Within r2SCAN, monoclinic Cs$_{6}$Cr$_{5}$S$_{8}$ (No. 8) is found to have an E$_{f}$ of -1.1 eV atom⁻¹.
Within PBE, monoclinic Rb$_{2}$MgSiO$_{4}$ (No. 7) is found to have a density ρ of 3.59 g/cm3, a formation energy with respect to competing phases of -17 meV atom⁻¹ and a cohesive energy of 4.91 eV atom⁻¹.
Within vdW-DF-C09, NaPCO (R3m) is found to have a lowest zone-centre optic mode frequency (negative when imaginary) of 85.46 cm-1.
trigonal Pb$_{3}$Mg$_{3}$(TeO$_{6}$)(PO$_{4}$)$_{2}$ (No. 150) was studied in G0W0 with the Bethe-Salpeter equation (from r2SCAN), where its lowest G₀W₀-BSE excitation energy at Q = 0 equals 5.41 eV and its calculated exciton binding energy included in the optical gap equals 0.56 eV.
Within PBE, rhombohedral ordered Li$_{2}$Se$_{0.5}$S$_{0.5}$ (No. 166) (periodic 1/1 multilayer) is found to have an E$_{f}$ of -1.3 eV atom⁻¹.
ScGaN2 (P3m1) was studied in HSE06, where its calculated E$_{g}$ equals 3.8 eV.
Within PBEsol, Ca$_{2}$N$_{2}$Pb (I4/mmm, tetragonal) is found to have a bulk modulus B of 83 GPa.
Within r2SCAN, delta-TiH2 (Fm-3m) (-1.5% biaxial strain in the (001) plane) is found to have a ρλ figure of merit for basal-plane transport of 13.82 10⁻¹⁶ Ω m², a product of resistivity and electron mean free path along the c direction of 13.94 10⁻¹⁶ Ω m² and a mean in-plane normal stress in the tension-positive convention of 1.228 GPa.
Within r2SCAN, monoclinic ScGeBO$_{5}$ (No. 15) is found to have a net magnetization of 0.0 μB/atom.
NaCuSi (P63/mmc) was studied in LDA, where its calculated E$_{g}$ equals 0.0 eV.
orthorhombic Mg(OH)$_{2}$ (No. 36) was studied in HSE06, where its calculated E$_{g}$ equals 6.3 eV.
Within r2SCAN+rVV10, RbKAu2I4 (I222) is found to have a density ρ of 5.47 g/cm3, a formation energy with respect to competing phases of 46 meV atom⁻¹ and a cohesive energy of 2.75 eV atom⁻¹.
cubic Co$_{6}$PdPt (No. 225) (double counting: fixed, kelvin: 600) was studied in PBEsol+DMFT at 600 K with a fixed double counting, where its magnetic-ion PDOS normalized to the total DOS at the poorer DMFT gap edge (0 when the gap is absent or determined by a wide band) equals 0.0 %.
Within r2SCAN+U, tetragonal Tl$_{2}$VCl$_{5}$ (No. 123) is found to have a largest local moment of 1.75 μ_B, a saturation magnetization of 0.00 T and an energy change from FM to the most stable non-FM ordering of -13 meV per magnetic atom.
tetragonal Cs$_{2}$TlSrBr$_{5}$ (No. 140) was studied in r2SCAN, where its net magnetization equals 0.0 μB/atom.
Within a calculation of masses (PBEsol's bands fitted to HSE06's, with spin-orbit coupling), Tl2BaTe2 (R-3m) (carriers: holes) is found to have an assured HSE06 complexity factor for holes of 1 and a smallest HSE06 direct gap between the top two valence bands near the band edge of 0.81 eV.
Within r2SCAN+U, trigonal LiCdCrF$_{6}$ (No. 163) is found to have an E$_{f}$ of -2.9 eV atom⁻¹.
Mn2CrF6 (P42/mnm) was studied in r2SCAN+U, where its density ρ equals 3.84 g/cm3.
Within vdW-DF-C09, N$_{\mathrm{O}}$ (4-fold site) in tetragonal Ba$_{2}$ZrPbO$_{6}$ (No. 87) (16.7% N substitution) is found to have a net spin magnetic moment per cell of 1 μ_B and a highest spin magnetic moment among all atomic sites of 0.713 μ_B.
wurtzite AlN (No. 186) was studied in PBEsol, where its calculated E$_{g}$ equals 4.1 eV. Experiment gives it a band gap of 6.0 eV (hexagonal).
Within SCAN, hexagonal NbPF (No. 187) is found to have a calculated E$_{g}$ of 0.0 eV.
alpha-TiNBr was studied in rev-vdW-DF2, where its E$_{f}$ equals -1.5 eV atom⁻¹.
rock-salt NaBr (Fm-3m) (-1.5% biaxial strain in the (110) plane) was studied in PBEsol, where its atomic volume equals 26 Å^3/atom. Experimentally, unstrained NaBr (Fm-3m) has a volume of 26.65 Å³/atom (305 K, diffraction).
Within LDA (VWN), orthorhombic RuFe (No. 65) (pressurized to 16 GPa) is found to have a calculated E$_{g}$ of 0.0 eV.